First-principles data

formula	symmetry	expt.	theory	atomic volume [Å^3/atom]
KH₂PO₄ (potassium dihydrogen phosphate)	Cc	KH2PO4 (Fdd2): volume 11.85 Å³/atom (diffraction)	r²SCAN	12